DFT results

| Formula | Space group | Case | Functional | Result | measured |
|---|---|---|---|---|---|
| LaIn3 | Pm-3m | - | PBEsol with the coupling to phonons | linear specific heat coefficient 8.31 mJ/(mol K²) | Sommerfeld coefficient = 6.28 mJ/(mol K²) |
| cubic BP | - | - | PET-OMAD-S (machine-learned potential) | α_V/3 (300 K) 2.769 ppm/K; Grüneisen constant γ at room temperature 0.610; isobaric heat capacity at room temperature 30.28 J/(mol K); 298.15 K entropy 21.54 J/(mol K) | linear thermal expansion coefficient = 3.65 10⁻⁶/K (zincblende), heat capacity = 30.25 J/(mol K) (zincblende, 298.15 K), standard entropy = 26.8 J/(mol K) (zincblende, 298.15 K) |
| Heusler HfNi₂Ga | - | - | PET-OMAD-S (machine-learned potential) | lowest zone-center optical phonon frequency (negative if imaginary) 118.5 cm-1; α_V/3 (300 K) 14.09 ppm/K; Grüneisen constant γ at room temperature 2.333; isobaric heat capacity at room temperature 98.48 J/(mol K); 298.15 K entropy 150.24 J/(mol K) | - |
| AgLi | I41/amd | - | PBEsol | lowest zone-center optical phonon frequency (negative if imaginary) 112.8 cm-1; α_V/3 (300 K) 22.57 ppm/K; Grüneisen constant γ at room temperature 1.432; isobaric heat capacity at room temperature 46.96 J/(mol K); 298.15 K entropy 64.78 J/(mol K) | - |
| LiTaB₄ | P6/mmm | - | PBEsol, harmonic, at constant volume | PBEsol harmonic phonon heat capacity C_V at 298 K 93.0 J/(mol K) | - |
| Li₅BiS₄ | R3̄m | - | PBEsol, harmonic | ratio of upper to lower edge frequency of the lowest phonon band gap (PBEsol, 1 if no gap) 1; PBEsol zero-point energy 48.2 meV atom⁻¹; vibrational entropy at 298 K (PBEsol) 246 J/(mol K); PBEsol harmonic phonon heat capacity C_V at 298 K 216 J/(mol K) | - |
| PtCuAl | Imm2 | - | PET-OMAD-S (machine-learned potential) | lowest zone-center optical phonon frequency (negative if imaginary) 122.5 cm-1; α_V/3 (300 K) 13.16 ppm/K; Grüneisen constant γ at room temperature 2.359; isobaric heat capacity at room temperature 71.58 J/(mol K); 298.15 K entropy 99.00 J/(mol K) | - |
| D022 NbAl₃ | - | - | PBEsol | lowest zone-center optical phonon frequency (negative if imaginary) 174.2 cm-1; α_V/3 (300 K) 8.714 ppm/K; in-plane (⊥ c) coefficient of linear thermal expansion at room temperature 7.725 ppm/K; linear thermal expansion coefficient parallel to the c axis at room temperature 10.69 ppm/K; Grüneisen constant γ at room temperature 1.508; isobaric heat capacity at room temperature 88.48 J/(mol K) | - |
| ZrPd₂ | I4/mmm | - | PBEsol | 298.15 K entropy 115.77 J/(mol K) | - |
| NiRuSb2 | P21/m | element: Sb | r2SCAN+rVV10, harmonic | upper-to-lower edge frequency ratio of the lowest phonon band gap (r2SCAN, 1 if no gap) 1; E_ZPE (r2SCAN) 28.9 meV atom⁻¹; r²SCAN-calculated S_vib at 298 K 138.0 J/(mol K); antimony phonon band centre ω_av (r2SCAN) 145 cm-1; mean force constant of Sb (r2SCAN) 169 N/m; square root of the one-axis MSD of antimony atoms at 0 K calculated with the r²SCAN functional 0.0334 Å | - |
| zinc-blende GaAs | - | - | PBEsol, quasi-harmonic to first order, at constant pressure, with the electrons' part, if any | isobaric heat capacity C_p at room temperature (PBEsol) 46.8 J/(mol K) | heat capacity = 50.6 J/(mol K) (zincblende, 300 K) |
| LaNiPH₂ | P6₃/mmc | - | PBEsol, quasi-harmonic to first order, at constant pressure, with the electrons' part, if any | isobaric heat capacity C_p at room temperature (PBEsol) 79.0 J/(mol K) | - |
| Ca₅Ge₃ | I4/mcm | - | a learned potential, quasi-harmonic to first order, at constant pressure, on a structure that the potential relaxed and DFT didn't | MLIP-predicted specific heat at constant pressure at room temperature 194.4 J/(mol K) | - |
| sulvanite Cu₃NbTe₄ | P4̄3m | - | PET-OMAD-S (machine-learned potential) | lowest zone-center optical phonon frequency (negative if imaginary) 50.08 cm-1; α_V/3 (300 K) 12.97 ppm/K; Grüneisen constant γ at room temperature 0.841; isobaric heat capacity at room temperature 193.04 J/(mol K); 298.15 K entropy 320.32 J/(mol K) | - |
| Ba4SrO5 | I4/mmm | - | a learned potential, harmonic, on a structure that the potential relaxed and DFT didn't | upper edge divided by lower edge of the lowest-frequency gap in the phonon spectrum computed with a machine-learning force field (1 without a gap) 1; vibrational zero-point energy calculated with a machine learning force field 33.2 meV atom⁻¹; vibrational entropy at 298 K by a learned potential 335 J/(mol K) | - |
| rock-salt ScN | - | - | PBEsol | α_V/3 (300 K) 7.644 ppm/K; Grüneisen constant γ at room temperature 1.756; isobaric heat capacity at room temperature 38.04 J/(mol K); 298.15 K entropy 29.68 J/(mol K) | linear thermal expansion coefficient = 8.4 10⁻⁶/K (face-centred cubic, 293 to 1343 K), heat capacity = 37 J/(mol K), standard entropy = 30 J/(mol K) |
| KMgInAs2 | I-4m2 | element: K | PBEsol, harmonic | ratio of upper to lower edge frequency of the lowest phonon band gap (PBEsol, 1 if no gap) 1.07; PBEsol zero-point energy 25.4 meV atom⁻¹; vibrational entropy at 298 K (PBEsol) 200.0 J/(mol K); PBEsol potassium phonon band center 75 cm-1; average force constant of the K atoms from DFT-PBEsol 14 N/m | - |
| rock-salt RbCl | Fm3̄m | at 1 GPa | PBE | isobaric heat capacity at room temperature 50.88 J/(mol K); 298.15 K entropy 93.62 J/(mol K) | RbCl (Fm-3m) at ambient pressure: heat capacity = 52.38 J/(mol K) (298 K), standard entropy = 95.9 J/(mol K) (298.15 K, evaluated compilation) |
| zinc-blende CdS | - | - | PBE | α_V/3 (300 K) 5.688 ppm/K; Grüneisen constant γ at room temperature 0.618; isobaric heat capacity at room temperature 46.78 J/(mol K); 298.15 K entropy 74.20 J/(mol K) | CdS (P63mc): Grüneisen parameter = 0.61 (298 K), heat capacity = 47.6 J/(mol K) (300 K); CdS (greenockite, P63mc): standard entropy = 16.8 cal/(mol K) (298.15 K); CdS (wurtzite, P63mc): linear thermal expansion coefficient = 4 10⁻⁶/K |
| ZnO | F4̄3m | - | PBEsol | α_V/3 (300 K) 3.451 ppm/K; Grüneisen constant γ at room temperature 0.534; isobaric heat capacity at room temperature 40.26 J/(mol K); 298.15 K entropy 45.10 J/(mol K) | ZnO (P63mc): linear thermal expansion coefficient = 3 10⁻⁶/K (ceramic, 298 K, 0.5% porosity), Grüneisen parameter = 0.66 (298 K); ZnO (wurtzite, P63mc): standard entropy = 43.9 J/(mol K); ZnO (zincite, P63mc): heat capacity = 40.25 J/(mol K) (298 K) |
| Pd2In3 | P-3m1 | - | PBEsol | lowest zone-center optical phonon frequency (negative if imaginary) 90.16 cm-1; α_V/3 (300 K) 13.89 ppm/K; in-plane (⊥ c) coefficient of linear thermal expansion at room temperature 15.07 ppm/K; linear thermal expansion coefficient parallel to the c axis at room temperature 11.52 ppm/K; Grüneisen constant γ at room temperature 2.185; isobaric heat capacity at room temperature 125.40 J/(mol K) | - |
| B2 TiOs | - | - | PBEsol | α_V/3 (300 K) 5.551 ppm/K; Grüneisen constant γ at room temperature 1.709; isobaric heat capacity at room temperature 46.02 J/(mol K); 298.15 K entropy 55.02 J/(mol K) | - |
| Li₂PtAl | F4̄3m | - | PET-OMAD-S (machine-learned potential) | lowest zone-center optical phonon frequency (negative if imaginary) 210.9 cm-1; α_V/3 (300 K) 14.97 ppm/K; Grüneisen constant γ at room temperature 1.485; isobaric heat capacity at room temperature 86.44 J/(mol K); 298.15 K entropy 99.88 J/(mol K) | - |
| BaVO3F | Pnma | - | r2SCAN, harmonic | upper-to-lower edge frequency ratio of the lowest phonon band gap (r2SCAN, 1 if no gap) 1.28; E_ZPE (r2SCAN) 61.8 meV atom⁻¹; r²SCAN-calculated S_vib at 298 K 142.2 J/(mol K) | - |
| CsHoZnTe₃ | Cmcm | - | PBEsol, harmonic, at constant volume | PBEsol harmonic phonon heat capacity C_V at 298 K 146.4 J/(mol K) | - |
| KLaS₂ | R3̄m | - | PBEsol | lowest zone-center optical phonon frequency (negative if imaginary) 95.09 cm-1; α_V/3 (300 K) 15.77 ppm/K; Grüneisen constant γ at room temperature 1.345; isobaric heat capacity at room temperature 96.56 J/(mol K); 298.15 K entropy 140.40 J/(mol K) | - |
| SrMgBiH | P3m1 | element: Sr | PBEsol, harmonic | ratio of upper to lower edge frequency of the lowest phonon band gap (PBEsol, 1 if no gap) 1.45; PBEsol zero-point energy 51.0 meV atom⁻¹; vibrational entropy at 298 K (PBEsol) 137.2 J/(mol K); PBEsol strontium phonon band center 86 cm-1; average force constant of the Sr atoms from DFT-PBEsol 45 N/m; PBEsol rms displacement of Sr along one axis at 0 K 0.0513 Å | - |
| Nb₅Ga₄ | P6₃/mcm | - | PBEsol, quasi-harmonic to first order, at constant pressure, with the electrons' part, if any | isobaric heat capacity C_p at room temperature (PBEsol) 215.1 J/(mol K) | - |
| KCo₂Se₂ | I4/mmm | double counting: fixed, kelvin: 600 | PBEsol+DMFT at 600 K with a fixed double counting | magnetic-ion contribution to the states at the poorer edge of the DMFT gap (0 if there is no gap or a wide band sets it) 0.0 %; electronic heat capacity coefficient by DMFT 92.5 mJ/(mol K²) | - |
| Ba₄MgRh₆Sb₆ | Im3̄m | - | a learned potential, quasi-harmonic to first order, at constant pressure, on a structure that the potential relaxed and DFT didn't | MLIP-predicted specific heat at constant pressure at room temperature 418 J/(mol K) | - |
| zinc-blende AlSb | - | - | PBEsol | α_V/3 (300 K) 3.943 ppm/K; Grüneisen constant γ at room temperature 0.495; isobaric heat capacity at room temperature 45.64 J/(mol K); 298.15 K entropy 66.52 J/(mol K) | linear thermal expansion coefficient = 4.2 10⁻⁶/K (300 K), Grüneisen parameter = 0.6 (high-temperature value, thermal expansion), heat capacity = 46.4 J/(mol K) (zincblende, 298.15 K), standard entropy = 64.2 J/(mol K) (sphalerite, 298 K, low-temperature calorimetry) |
| SrSn4Te5 | I4/m | temperature: 600 | self-consistent phonons (a learned potential corrected by r2SCAN+rVV10, on DFT's structure as the potential relaxed it when warm) | SCPH lattice vibrational free energy at 600 K (r2SCAN-corrected machine-learned force field) -264.8 meV atom⁻¹; SCPH vibrational entropy S_vib at 600 K (r2SCAN-corrected potential) 675 J/(mol K) | - |